La6SnSe3S2 in C2/m
functional: r2SCAN+rVV10
mean ε2 over 800–2500 nm (interband only, no Drude term): 11

PtAgCu₆ in P4/mmm, #123
functional: DFT-PBEsol
elastic stiffness coefficient c44: 92.80 GPa
Poisson's ratio (Voigt–Reuss–Hill average): 0.339
speed of sound (longitudinal, polycrystalline): 4.747 km s⁻¹
speed of sound (shear waves, polycrystal): 2.342 km s⁻¹
elastic-constant Debye temperature TD: 337.2 K

TlCoNbSe₃ in P2₁/m, #11
functional: DFT-r2SCAN
ΔE_hull: 20 meV atom⁻¹
E_coh: 4.15 eV atom⁻¹
mass per unit volume: 7.06 g/cc
heat of formation with spin-orbit effects included: -0.653 eV atom⁻¹

CsZnP in P6̄m2, #187
functional: BEEF-vdW
volume: 29.7 A^3/atom

Ta₂Cu in I4/mmm, #139
functional: DFT-r2SCAN
absorptive part of the interband relative permittivity at 3 eV: 17
absorptive part of the interband relative permittivity at 5 eV: 12

Fe5CoGa2 in Pbam
functional: DFT-PBEsol
mean density of states in a window of roughly ±0.4 eV centred on EF: 0.754 states/eV per atom
spin polarization near the Fermi level: -50.32 %
highest spin magnetic moment among all atomic sites: 2.390 μ_B

SrPd₂Ga₃ in Cmcm, #63
functional: DFT-r2SCAN
absorption cross section per unit volume of a small sphere in water from 400 to 700 nm: 19 μm²/μm³
absorption cross section per unit volume of a small sphere in water from 700 to 1350 nm: 6.5 μm²/μm³

C₁₀H₁₂ClN₃O in P1̄, #2
functional: r2SCAN+rVV10
elastic constant C45: 3.3 GPa
elastic constant C46: -1.2 GPa
elastic constant C56: -0.4 GPa

Ag₂CdSiS₄ in Pc, #7
functional: DFT-HSE06
computed electronic band gap: 2.61 eV
experiment: Ag2CdSiS4 (Pmn21): band gap 2.56 eV (powder, diffuse reflectance)

RbLiSnAs₂ in C2/m, #12
functional: r2SCAN+rVV10
computed smallest same-k valence-to-conduction gap with SOC: 0.29 eV

rock-salt HgSe, (110) surface, a half-occupied layer of HgSe termination above HgSe
functional: DFT-r2SCAN
isotropic surface stress f (tensile positive): 0.2 N/m

Sr₃V₂O₈(011̄2)/PrN(100)
functional: r2SCAN+rVV10
work of separation W_sep: 0.730 J m-2
minimum distance across the interface d_min: 2.46 Å
dipole potential step across the interface: -0.506 eV

HfWCr in Imma, #74
functional: DFT-r2SCAN
N(EF): 0.40 per eV per atom

CsAg2Cd4 in I4/mcm
functional: r2SCAN+rVV10
magnetic moment: 0.00 μ_B/atom

TiB2 on Si(001)
functional: r2SCAN with HSE06 band edges
remark: this method failed its lab check
Ec − EF at the interface: 0.38 eV
EF − Ev at the interface: 0.74 eV

Ac₅GeTe₄ in I4/m, #87, wavelength: 555, thickness: 200
functional: DFT-PBEsol
minimum plasma frequency over polarization directions: 3.79 eV
ωp,mid/ωp,max (principal values): 0.90
reflectance R at λ = 555 nm: 26 %
−ε1/ε2 at 555 nm: 0.00
lightness L*: 57.8
a* value: -1

CsPd₂Bi in Pmmn, #59
functional: r2SCAN+rVV10
absorptive part of the interband relative permittivity at 3 eV: 7.0
absorptive part of the interband relative permittivity at 5 eV: 4.8

SrCrReO₆ in P312, #149
functional: DFT-HSE06
computed electronic band gap: 2.49 eV

ordered Hf₀.₅Zr₀.₅Cr₂ in F222, #22
functional: DFT-r2SCAN
elastic constant C44: 70.1 GPa
elastic constant C55: 66.9 GPa
elastic constant C66: 53.5 GPa

Mg₃Zn₄S₅Se₂ in R3m, #160
functional: SCAN+rVV10
remark: doubtful: the cell isn't fully relaxed
volume: 21.4 A^3/atom

MgMn2Rh3 in P4/mmm
functional: PET-OMat-S (machine-learned potential)
volume: 14.3 A^3/atom

Li₂NiN in Cmcm, #63, double counting: fixed, bands: r2scan, kelvin: 600
functional: r2SCAN+DMFT at 600 K with a fixed double counting
relative DMFT spectral weight of the magnetic ions at the poorer gap edge (taken as 0 for no gap or a gap set by a wide band): 0.00 %

TiS₃ in P2₁/m, #11
functional: vdW-DF2
heat of formation: -1.04 eV atom⁻¹

Cs₂La₂CeS₆ in C2/m, #12
functional: r2SCAN+rVV10
rms atomic displacement of cesium per Cartesian direction at 298 K: 0.155 Å
rms atomic displacement of lanthanum per Cartesian direction at 298 K: 0.106 Å
rms atomic displacement of cerium per Cartesian direction at 298 K: 0.097 Å
rms atomic displacement of sulfur per Cartesian direction at 298 K: 0.113 Å